[experimental] V3As (A15, Pm-3n, 8 atoms per cell): unit-cell volume = 106.7 Å³, or 13.34 Å³ per atom
[experimental] Nb3Ge (β-W, Pm-3n, Z = 2): unit-cell volume = 137.9 Å³, or 17.23 Å³ per atom
[experimental] Rb2PdH4 (P42/mnm, Z = 2): unit-cell volume = 288.4 Å³, or 20.60 Å³ per atom
[experimental] AlAs (cubic, F-43m, 8 atoms per cell): unit-cell volume = 178.5 Å³, or 22.31 Å³ per atom